Computed values

CsBrO3 (R3m, rhombohedral); DFT-r2SCAN; distance to the next valence band: 0.11 eV
C8H6AgNO2 (P2_1/c, monoclinic); DFT-HSE06; theoretical least direct gap: 3.44 eV; theoretical band gap with spin-orbit coupling: 3.37 eV
cubic double perovskite NbYBa2O6; PET-OMAD-S (machine-learned potential) (remark: without LO-TO splitting); highest zone-center phonon: 788 cm⁻¹; vs expt.: highest zone-centre phonon 806 cm⁻¹ (powder, Raman)
Ba3BN3 (P212121); DFT-r2SCAN; volume: 21.4 Å³ per atom
Mg3Hf2ZrN6 (C2/m); r2SCAN + SOC; undoped conductivity over relaxation time (900 K): 0.0014 ×10¹⁸ per Ω m s
Pb2ZrO2Se2 (I4/mmm); DFT-r2SCAN; hole mass (harmonic mean over directions): 0.281 m_e; shear modulus (Hill average): 48.60 GPa; Young's modulus (Hill average): 122.6 GPa; elastic constant C11: 206.3 GPa; elastic constant C12: 89.56 GPa
In2SrAs2 (R-3m, rhombohedral); SevenNet-l3i5 (machine-learned potential); elastic constant C44: 16.65 GPa; Poisson's ratio (Hill average): 0.283; longitudinal speed of sound in a polycrystal: 3.540 km/s; transverse speed of sound in a polycrystal: 1.946 km/s; elastic Debye temperature: 209.1 K
Sc2H2IBr3 (P3m1, trigonal); HSE06+D3(BJ); theoretical band gap: 3.06 eV